{"compound": "BrCrHoO4", "space_group": "No. 12", "method": "HSE06", "remark": "4f levels left out", "calculated least direct gap [eV]": 1.49}
{"compound": "NaTl(BF4)2", "space_group": "P-3", "method": "r2SCAN", "energy above hull [meV/atom]": 7, "cohesive energy [eV/atom]": 4.88, "density [g/cm³]": 3.73, "formation energy with spin-orbit coupling [eV/atom]": -2.980}
{"compound": "GeMnSc2Si", "space_group": "No. 12", "method": "r2SCAN", "elastic constant (C44) [GPa]": 75.9, "elastic constant (C55) [GPa]": 69.9, "elastic constant (C66) [GPa]": 86.8, "elastic constant (C15) [GPa]": -5.1, "elastic constant (C25) [GPa]": -2.4, "elastic constant (C35) [GPa]": 7.4}
{"compound": "Al2Ca4MgO14Si3", "space_group": "No. 1", "method": "HSE06", "calculated least direct gap [eV]": 6.36, "calculated band gap with spin-orbit coupling [eV]": 6.03}
{"compound": "BaMnMoO6", "space_group": "No. 149", "method": "r2SCAN+U", "quadrupole coupling size (Mn) [MHz]": 0.711, "highest NQR line (Mn) [MHz]": 0.213, "field gradient Vzz (Mo) [×10²¹ V/m²]": 1.71, "field gradient's asymmetry (Mo)": 0.00, "quadrupole coupling size (Mo) [MHz]": 0.910, "highest NQR line (Mo) [MHz]": 0.273}
{"compound": "Ag3Ga", "space_group": "No. 44", "method": "r2SCAN", "unscreened plasma energy of free electrons [eV]": 7.59, "least unscreened plasma energy over polarisations [eV]": 7.25, "plasmonic quality −ε1/ε2 at 633 nm": 1.1, "sunlight absorbed by an opaque piece [%]": 21, "daylight through a 10 nm film [%]": 23, "width of hyperbolic range [eV]": 0.00}
{"compound": "Hf2Co2In", "space_group": "Immm", "method": "r2SCAN", "elastic constant (C44) [GPa]": 36.0, "elastic constant (C55) [GPa]": 66.4, "elastic constant (C66) [GPa]": 45.2}
{"compound": "Eu2KLa3", "space_group": "No. 164", "method": "r2SCAN+rVV10", "mean surface energy of the equilibrium shape [J/m²]": 0.43, "share of the equilibrium shape on its main form of face [%]": 51, "flatness of the equilibrium shape": 2.13, "elongation of the equilibrium shape": 1, "sphericity of the equilibrium shape": 0.82, "formation energy of a 5 nm particle [eV per atom]": 0.225}
{"compound": "Mg5Ti", "space_group": "No. 51", "method": "r2SCAN", "elastic constant (C11) [GPa]": 103, "elastic constant (C12) [GPa]": -6.5, "elastic constant (C13) [GPa]": 43.6, "elastic constant (C22) [GPa]": 103, "elastic constant (C23) [GPa]": 42.0, "elastic constant (C33) [GPa]": 54.3}
{"compound": "AlFe2Ti", "space_group": "No. 123", "method": "EAM (force field)", "remark": "without LO-TO splitting", "highest zone-center phonon frequency [cm-1]": 264}
{"compound": "Ba6BiSi2", "space_group": "No. 71", "method": "r2SCAN", "calculated band gap [eV]": 0.00}
{"compound": "Li2Sn(OH)6", "space_group": "P21/c", "method": "r2SCAN", "rms displacement at 298 K (O, a) [Å]": 0.101, "rms displacement at 298 K (O, b) [Å]": 0.109, "rms displacement at 298 K (O, c) [Å]": 0.105, "rms displacement at 298 K (H, a) [Å]": 0.159, "rms displacement at 298 K (H, b) [Å]": 0.161, "rms displacement at 298 K (H, c) [Å]": 0.158}
{"compound": "cubic Cl2Sr", "method": "HSE06+D3", "calculated least direct gap [eV]": 6.81, "expt.": "band gap 7.5 eV"}
{"compound": "Ba2NaSr", "space_group": "No. 99", "method": "HISS", "calculated band gap [eV]": 0.00}
{"compound": "In6LaPd6", "space_group": "No. 71", "method": "r2SCAN", "plasma frequency [eV]": 3.37, "rms Fermi velocity [×10⁵ m/s]": 3.69, "resistivity times mean free path [×10⁻¹⁶ Ω m²]": 18.5, "lowest plasma frequency [eV]": 2.76, "highest plasma frequency [eV]": 4.23, "resistivity times mean free path along best axis [×10⁻¹⁶ Ω m²]": 13.9}
{"compound": "orthorhombic WO2", "space_group": "Pnma", "method": "r2SCAN+U", "nearest neighbours (W–O) [Å]": 1.97}
{"compound": "Al12CoNi", "space_group": "No. 2", "system": "uniaxial [001] strain of +2.4%", "method": "HSEsol", "calculated band gap [eV]": 0.00}
{"compound": "MgZrTa", "space_group": "Cmme", "method": "PBEsol", "lattice constant a [Å]": 3.467, "lattice constant b [Å]": 4.802, "lattice constant c [Å]": 14.64, "density [g/cm³]": 8.079, "mean distance to the nearest neighbour [Å]": 2.873}
{"compound": "CdGeP2 chalcopyrite", "system": "P antisite on the Ge site (P_{Ge})", "method": "r2SCAN with HSE06 band edges", "zero phonon line (hole capture at charge 0) [eV]": 1.45, "relaxation energy (hole capture at charge 0) [eV]": 0.41, "mean phonon energy (hole capture at charge 0) [meV]": 26, "lower bound on the Huang Rhys factor (hole capture at charge 0)": 15.5, "classical barrier to nonradiative capture (hole capture at charge 0) [eV]": 0.67, "emission peak if radiative (hole capture at charge 0) [eV]": 1.05}
{"compound": "Zn0.625Cd0.375S0.5625Se0.4375–AlAs1−xPx (x = 0.0625) heterointerface grown on GaAs(110)", "method": "HSE06 + SOC", "hole barrier from the first layer into the second [eV]": -0.735, "calculated first layer's gap [eV]": 2.27, "calculated second layer's gap [eV]": 1.99}
{"compound": "GeNaSb", "space_group": "No. 186", "system": "+1% equibiaxial strain in (0001)", "method": "PET-OMat-S (machine-learned potential)", "remark": "without LO-TO splitting", "highest zone-center phonon frequency [cm-1]": 216}
{"compound": "Nb2Ta3Ti4", "space_group": "No. 164", "method": "PBEsol", "calculated band gap [eV]": 0.00}
{"compound": "AgScO2", "space_group": "P63/mmc", "method": "r2SCAN + SOC", "valence spin splitting [meV]": 0.00, "valence spin splitting coefficient α [eV Å]": 0.00, "conduction spin splitting [meV]": 0.00, "conduction spin splitting coefficient α [eV Å]": 0.00}
{"compound": "BIr", "space_group": "No. 63", "method": "r2SCAN", "permittivity at 633 nm (ε1)": 18, "permittivity at 633 nm (ε2)": 17}
{"compound": "Ru2BC", "space_group": "P-6m2", "system": "1 + 1 superlattice", "method": "PBEsol", "density of states within about 0.4 eV of the Fermi level [states/eV per atom]": 0.358, "shear modulus (Hill average) [GPa]": 155.7, "Young's modulus (Hill average) [GPa]": 407.6, "elastic constant C11 [GPa]": 530.7, "elastic constant C12 [GPa]": 285.3, "elastic constant C13 [GPa]": 185.8}
{"compound": "Cd6SSe2Te3", "space_group": "No. 12", "method": "PET-MAD-S 1.6 (machine-learned potential)", "bulk modulus [GPa]": 59}
{"compound": "PtSn4", "space_group": "No. 125", "method": "r2SCAN", "volume [Å³/atom]": 24.0, "expt.": "PtSn4 (Ccce): volume 23.39 Å³/atom (diffraction)"}
{"compound": "Ca4Pt3", "space_group": "No. 166", "method": "r2SCAN", "states at Fermi level with spin-orbit coupling [per eV per atom]": 0.31, "cohesive energy with spin-orbit coupling [eV/atom]": 4.24}
{"compound": "GdInO2", "space_group": "No. 12", "method": "r2SCAN", "remark": "the magnetic order is undecided", "largest atomic moment [μB]": 6.86, "magnetisation [T]": 0.00, "size of the spin polarisation at Fermi level [%]": 0.00, "lead of parallel spins over the best other order [meV per magnetic atom]": -3}
{"compound": "BaGaGeNSr", "space_group": "No. 11", "system": "absolute temperature 600 K", "method": "r2SCAN+rVV10", "lattice thermal conductivity (a) [W/(m K)]": 1.3, "lattice thermal conductivity (b) [W/(m K)]": 2.2, "lattice thermal conductivity (c) [W/(m K)]": 1.1}
{"compound": "amorphous SiCaPTiOx (Si:Ca:P:Ti = 72:16:6:6)", "method": "r2SCAN+rVV10", "remark": "a learned potential made the glass", "density [g/cm³]": 2.503, "Young's modulus [GPa]": 61.365, "mean coordination of the cations": 4.322, "mean bond length [Å]": 1.793, "formation energy [eV/atom]": -3.001}
{"compound": "Cl3InMg", "space_group": "No. 62", "method": "r2SCAN+rVV10", "quadrupole coupling size (In) [MHz]": 52.3, "highest NQR line (In) [MHz]": 8.38}